Computed values

r²SCAN gives Mg₄Pt₅Cu in P4/mmm a theoretical band gap with spin-orbit coupling of 0.00 eV.
r2SCAN+U gives BaSr₇MnTi₇O₂₄ in R3m a shear modulus of 113 GPa, a Young's modulus of 278 GPa, a Poisson ratio of 0.23, a density of 5.30 g/cm³, a hydrostatic bulk modulus of 173 GPa and a universal anisotropy index of 0.08.
r2SCAN+U gives MgMn5Cr(PO4)6 in P1 a quadrupole coupling size (Cr) of 7.84 MHz and a highest NQR line (Cr) of 4.39 MHz.
r²SCAN gives Ce₃As₂N₂ in C2/m a distance to the next valence band of 0.23 eV.
r2SCAN+SOC gives the (10-10) surface of Pd3AgCu2 in P-3m1 (4.7 Å film) a work function of 4.84 eV.
r2SCAN+U predicts that Y2MnF8 in C2/m has a mean electron mass of 1.20 electron masses.
r2SCAN with HSE06 band edges gives N on the Se site in Al₂GeSe in I4̄2d a transition level above valence band (0/-1) of 0.05 eV and a transition level below conduction band (0/-1) of 1.76 eV.
r2SCAN with hybrid band edges predicts that 4H-SiC with an amorphous Al₀.₅Si₀.₅O₁.₀₇N₀.₄₆ overlayer (remark: a learned potential made the glass; this method failed a lab check: barrier for electrons) has an electron barrier of 1.507 eV.
r²SCAN predicts that ZrTa3N6 in P21/m has a mean Bader basin volume (Zr) of 10.6 Å³, a mean Bader basin volume (Ta) of 9.8 Å³ and a mean Bader basin volume (N) of 11.6 Å³.
PET-MAD-S 1.6 (machine-learned potential) gives In₄Ga₂P₃Sb₃ in Pmm2 an energy of formation of -0.27 eV per atom.
r2SCAN+rVV10 predicts that the (100) surface of Ba7Ga4Sb9 in Pmmn (ending in Ga over Ba3Ga2Sb5) has a work function of 3.93 eV.
r²SCAN gives Mg₂Au₃Zn(100) in P4/mmm (terminated by a half layer of Mg₂Zn over 3 Au) a work function of 3.59 eV.
rVV10 gives C₁₀H₁₀Cl₄N₂Pt in C2/m (under 3 GPa pressure) a volume of 10.4 Å³ per atom. Experiment gives C10H10Cl4N2Pt (C2/m) at ambient pressure a volume of 11.74 Å³/atom (173 K, diffraction).
r²SCAN predicts that MgSn(SO₄)₂ in C2/m has a r2SCAN gap without the coupling of 4.55 eV.
r2SCAN+rVV10 gives C₁₂H₁₁CdCl₂N₅O₃ in P1̄ a shear modulus of 7.8 GPa, a Young's modulus of 20.3 GPa, a Poisson ratio of 0.30, a density of 2.06 g/cm³, a hydrostatic bulk modulus of 15.3 GPa and a universal anisotropy index of 5.1.
r2SCAN shifted to the HSE06 gap gives MgV₂Ir₃Sb₃ in Cc a theoretical onset above band gap of 0.28 eV, an onset of direct absorption at 10 per μm of 1.81 eV, a direct absorption at 589 nm of 26 per μm and an efficiency of an ideal solar cell 0.5 μm thick by direct absorption of 26.0 %.
r2SCAN+rVV10 with HSE06 band edges predicts that Br on the Se site in Si₂Se in Cmcm (in the growth environment that most promotes this defect) has a formation energy with Fermi level at valence band top (charge +1) of 1.10 eV, a formation energy with Fermi level at valence band top (charge 0) of 1.42 eV and a formation energy with Fermi level at valence band top (charge -1) of 2.00 eV.
r²SCAN predicts that Sr₂Pd₆As in C2/m (remark: metallic, and in good metals electrons carry most of the heat) has a bulk over shear modulus of 3.40, a longitudinal sound speed of 4.05 km/s, a transverse sound speed of 1.86 km/s, a mean sound speed of 2.10 km/s, a Debye temperature of 234 K and a minimum lattice thermal conductivity of 0.61 W/(m K).
r²SCAN gives Mg2GeSiAs4 in I-4 (on the lattice of Mg2SnSiAs4) a mean distance to the nearest neighbour of 2.477 Å and a mean distance from the Ge site to its 4 nearest neighbours of 2.486 Å.
HSE predicts that ScAgO2 in P63/mmc (+1% biaxial strain in the (0001) plane) has a theoretical smallest direct gap of 3.809 eV.
r2SCAN+rVV10 gives amorphous Si55Y25Al20 oxide (remark: a learned potential made the glass) a density of 3.263 g/cm³, a Young's modulus of 87.163 GPa, a mean coordination of the cations of 4.701, a mean bond length of 1.900 Å and a formation energy of -3.230 eV/atom.
GGA-PBEsol gives Li2HgSiS3Se in Cm an energy of formation of -0.84 eV per atom.
HSE predicts that N on the S site in ScAsS₃ in Pnma (4c position, (x, y, z) = (0.3, 0.25, 0.21)) has a transition level above valence band (+1/-1) of 0.66 eV and a transition level below conduction band (+1/-1) of 0.93 eV.
r²SCAN predicts that TaWCrMn in F4̄3m has a plasma frequency of 3.57 eV, a rms Fermi velocity of 4.50 ×10⁵ m/s and a resistivity times mean free path of 19.2 ×10⁻¹⁶ Ω m².
r2SCAN+U gives Rb₃La₂PuO₆ in C2/m a sizes of spin moments (with spin-orbit coupling, Pu) of 4.26 μB.
r2SCAN+U shifted to the HSE06 gap gives Li₃Cr₂(CO₃)₂(PO₄)₂ in P1 a refractive index at 589 nm (at 16° from b) of 1.47, a refractive index at 589 nm (at 25° from c) of 1.78 and a refractive index at 589 nm (at 33° from a) of 1.76.
r2SCAN + spin-orbit coupling gives n-type conduction in Ti₃O₃N₂ in Cmcm a Seebeck coefficient at 300 K (doping 1e+18 per cm³) of -569 μV/K, a Seebeck coefficient at 300 K (doping 1e+19 per cm³) of -372 μV/K, a Seebeck coefficient at 300 K (doping 1e+20 per cm³) of -193 μV/K and a Seebeck coefficient at 300 K (doping 1e+21 per cm³) of -66 μV/K.
r²SCAN predicts that K₃CuH₄ in Pmmn has a distance to the next valence band of 0.00 eV.
r²SCAN gives Zn₄P₆N₁₂Se in I4̄3m (remark: signs depend on the cell's orientation) a piezoelectric strain coefficient (d14) of 1.2 pC/N.
r²SCAN predicts that SrPd₄As₂ in Cmmm (remark: metallic, and in good metals electrons carry most of the heat) has a bulk over shear modulus of 2.81, a longitudinal sound speed of 3.80 km/s, a transverse sound speed of 1.87 km/s, a mean sound speed of 2.10 km/s, a Debye temperature of 235 K and a minimum lattice thermal conductivity of 0.60 W/(m K).
CHGNet 0.3.0 (machine-learned potential) gives Sc₄SnSe₃ in Cmmm a volume of 22.0 Å³ per atom.
r2SCAN+rVV10 gives RbTlH₂Cl₄ in I422 a nearest neighbours (H–Cl) of 1.55 Å, a nearest neighbours (Rb–Cl) of 3.31 Å and a nearest neighbours (Tl–Cl) of 3.31 Å.